Calculated properties

Q: What does r2SCAN give for N6Ti4VZr (P3m1)?
A: The volume is 9.8 Å³ per atom.

Task: estimate the r2SCAN+rVV10 result for AgInP2Se6 (P-31c).
Answer: calculated band gap 0.92 eV

Q: What does SCAN+rVV10 give for CPbSiSn (P3m1)?
A: The volume is 22.0 Å³ per atom.

Task: estimate the r2SCAN with HSE06 band edges result for NbPt2 in contact with SiGe (100) (remark: this method failed its lab check).
Answer: electron barrier 0.72 eV and hole barrier 0.32 eV

Q: What does r2SCAN give for O4RhSb (I4_1md)?
A: The volume is 11.2 Å³ per atom.

Q: What does r2SCAN give for AgAuBaGa2 (Imm2)?
A: The permittivity at 633 nm (ε1) is -13 and the permittivity at 633 nm (ε2) is 23.

Task: estimate the a hydrogen-like model (on r2SCAN+rVV10's band mass) result for Zn on Sb's site in BiSb7Te12 (C2/m) (remark: a hydrogen-like estimate).
Answer: defect's deepest level, from the nearer band edge 0.00 eV and Zn's acceptor level above the valence-band top 0.00 eV

As measured, BeTe (F-43m) has a C11 of 89 GPa (film, Raman frequencies of folded acoustic phonons).
Task: estimate the r2SCAN+D3 result for BeTe (F-43m).
Answer: isotropic shear modulus 43.8 GPa, isotropic Young's modulus 106 GPa, isotropic Poisson's ratio 0.211, elastic constant C11 104 GPa, elastic constant C12 39.9 GPa and elastic constant C13 39.9 GPa

Task: estimate the HSE06 result for In3MgSr (I-4m2).
Answer: density of states within about 0.4 eV of the Fermi level 0.223 states/eV per atom

Q: What does HSE06 give for Ca4MnN4 (Pnma)?
A: The sizes of the largest moments within atomic spheres (Mn) is 0.85 μB.

Task: estimate the r2SCAN+U result for Sr2NiPaO6 (C2/m).
Answer: quadrupole coupling size (Ni) 10.7 MHz and highest NQR line (Ni) 5.34 MHz

Q: What does HSE06 give for CrLiO14P4V (P1)?
A: The calculated band gap is 2.59 eV.

Task: estimate the r2SCAN+rVV10 result for As2GdK3S8 (C2/c).
Answer: bulk over shear modulus 1.80, longitudinal sound speed 3.35 km/s, transverse sound speed 1.89 km/s, mean sound speed 2.10 km/s, Debye temperature 209 K and minimum lattice thermal conductivity 0.44 W/(m K)

Task: estimate the G₀W₀@r2SCAN result for ordered Na0.5Li0.5LuN4O12 (P1).
Answer: least direct gap by G0W0 from r2SCAN 7.98 eV and excess of the least direct gap over the band gap by G0W0 from r2SCAN 0.00 eV

Task: estimate the r2SCAN+rVV10 result for CmTe2O5Br (I4/mmm).
Answer: nearest neighbours (Te–O) 1.92 Å, nearest neighbours (Cm–O) 2.57 Å and nearest neighbours (Te–Br) 3.33 Å

Task: estimate the r2SCAN result for MgO6WZn2 (R3) (at 300 K).
Answer: lattice thermal conductivity 2.7 W/(m K), isotopically pure lattice thermal conductivity 2.7 W/(m K), lattice thermal conductivity in 100 nm grains 2.0 W/(m K), lattice thermal diffusivity 0.90 mm²/s, isochoric heat capacity 2.98 MJ/(m³ K) and heat capacity weighted anharmonic linewidth percent of frequency 4.3